hexagonal MoTe₂(0001)/ScVO₄(100) heterojunction by r²SCAN+rVV10 with HSE06 band edges => VBO (film − the substrate) 3.49 eV, CBO (film − the substrate) 0.56 eV
HgBeTe2 [Cm] by HSE06+SOC => relaxation-time-normalized electrical conductivity of the undoped crystal along its most conductive axis at 900 K 0.0015 ×10¹⁸ per Ω m s, relaxation-time-normalized conductivity at 900 K (undoped, second-highest principal value) 0.0014 ×10¹⁸ per Ω m s, undoped σ/τ along the least conducting axis at 900 K 0.00036 ×10¹⁸ per Ω m s
monoclinic iron manganese germanide Fe₂MnGe [P2₁/m] by r2SCAN => largest local moment 3.31 Bohr magnetons, magnetisation μ_0M 1.95 T, spin polarization ratio at the Fermi energy (absolute value) 24 %, energetic preference for ferromagnetism over the lowest-lying alternative ordering 42.1 meV per magnetic atom; vs measured: Fe2MnGe (alloy, P63/mmc): saturation moment per atom 1.275 μB (10 K, SQUID magnetometry up to 5 T)
rhombohedral magnesium manganese sulfide MgMn₄S₈ [R3̄m] by r2SCAN => minimum Mn–S interatomic distance 2.36 Å, minimum Mg–S interatomic distance 2.50 Å
Gd2AlGe6 [C2/m] by r2SCAN => formation energy per atom -0.44 eV atom⁻¹
orthorhombic lanthanum indium silicide La₂In₂Si [Cmcm] by r2SCAN => electric field gradient V_zz at Si -1.92 ×10²¹ V/m², (V_xx − V_yy)/V_zz at the Si site 0.04
monoclinic strontium cobalt manganese oxide Sr₃CoMn₂O₉ [C2/m] by r²SCAN+U => site-resolved magnetic moment (Co) 2.92 Bohr magnetons, site-resolved magnetic moment (Mn) 2.62 Bohr magnetons
trigonal cobalt aluminum germanide Co₂AlGe₂ [P3m1] by r²SCAN+rVV10 => total magnetic moment per atom 0.00 μ_B/atom
tetragonal cesium rubidium iron chloride CsRb₂FeCl₅ [I4/mcm] by r²SCAN+U+rVV10 => calculated E_gap 2.97 eV
monoclinic SrFeTeO₆ [C2] by r²SCAN+U => calculated E_gap 0.49 eV
orthorhombic Al₅Sb₃Te₃ [Pmm2] by r²SCAN+rVV10 (remark: without LO-TO splitting) => ω_max(Γ) 362 cm^-1
Ti5Sn3 [P63/mcm], (10-12) surface by r²SCAN+rVV10 => vacuum work function 4.33 eV